{"formula": "Ag₂ZnSnTe₃S", "sg": "Cm, No. 8", "xc": "r2SCAN+rVV10", "net magnetic moment [μB/atom]": 0.00}
{"formula": "Ti₃W₂O₁₂", "sg": "Pbcn, No. 60", "xc": "r²SCAN", "net magnetic moment [μB/atom]": 0.00}
{"formula": "CBi₂", "sg": "P2/m, No. 10", "xc": "HSE06+D3", "net magnetic moment [μB/atom]": 0.00}
{"formula": "GdNi4Si", "sg": "Cmmm", "xc": "PBEsol", "remark": "the magnetic order is undecided", "net magnetic moment [μB/atom]": 0.00, "observed": "saturation moment per atom = 1.2 μB (powder, 5 K, magnetisation in 50 kOe)"}
{"formula": "ferric vanadate", "sg": "I4̄, No. 82", "xc": "r2SCAN+U", "net magnetic moment [μB/atom]": 0.00}
{"formula": "ZrIrBi", "sg": "F4̄3m, No. 216", "xc": "r2SCAN+rVV10", "net magnetic moment [μB/atom]": 0.00}
{"formula": "yttrium oxyorthogermanate", "sg": "C2/c, No. 15", "xc": "HSE06", "net magnetic moment [μB/atom]": 0.00}
{"formula": "MnFe₂In₃", "sg": "P4/mmm, No. 123", "xc": "LDA", "net magnetic moment [μB/atom]": 1.12}